Computed values

When delafossite CuRhO2 (R-3m) is calculated with an optimally tuned hybrid (PBE-based), the optimally tuned short-range exact-exchange fraction is 24.3 % and the spatial spread of the Wannier orbital on which the hybrid functional is tuned is 0.99 Å².
We ran LDA on CdHg3Te4 (P-43m) and found that its atomic volume is 33 Å3/atom.
When Ca2 F7 Rb3 (I4/mmm) is calculated with r2SCAN, the D_calc is 3.46 g/cm³, the E_hull (compound itself excluded from the hull) is 4 meV per atom and the atomization energy per atom is 4.62 eV atom⁻¹.
When a neutral Mg-on-Zn antisite in MgZnSn2O6 (R3) (40-atom cell, from the pure elements) is calculated with WC (remark: doubtful: it includes the strain energy of another functional's geometry), the formation enthalpy is -2.8 eV.
As measured, HgS (F-43m) has a volume of 25.05 Å³/atom (diffraction). When β-HgS (F-43m) is calculated with PBEsol, the atomic volume is 25 Å3/atom.
We ran HSE06 on Zn2GaSe3I (P1) and found that its calculated smallest direct band-gap energy E_g,dir is 2.55 eV.
We ran PBE on MgZnSe2 (R-3m) and found that its min. optical phonon freq. at Γ (imag. as negative) is 39.05 cm-1.
When La1 Li1 O7 V2 (I-4m2) is calculated with r2SCAN, the calculated energy band gap is 0.6 eV.
When ordered YHg0.5Zn1.5 (P6/mmm) (wavelength: 633, thickness: 10) is calculated with r²SCAN+rVV10, the minimum ħω_p over polarizations is 3.96 eV, the reflectivity R(λ = 633 nm) is 57 %, the Q_LSP (−ε′/ε″) at 633 nm is 0.47, the color coordinate L* is 77, the CIELAB a* is 1 and the yellowness (b*) is 18.
Measurements on LiCrS2 (ordered NiAs type, P-3m1) find a density of 3.26 g/cm³ (X-ray density, X-ray diffraction). We ran PBE on LiCrS2 (R-3m) and found that its D_calc is 3.24 g/cm³ and its atomization energy per atom is 3.97 eV atom⁻¹.
We ran PBEsol on Ag1 Ca1 F1 Te1 (P4/nmm) and found that its bulk modulus is 60 GPa.
When LiNbO3-type ZnSnO3 (R3c) is calculated with r2SCAN, the hole effective mass in the heaviest direction is 6.30 mₑ, the VB1–VB2 splitting at the VBM is 0.00 eV, the smallest direct gap between the first and second conduction bands near the band edge is 4.43 eV and the minimum splitting between the top two valence bands near the VBM is 0.00 eV.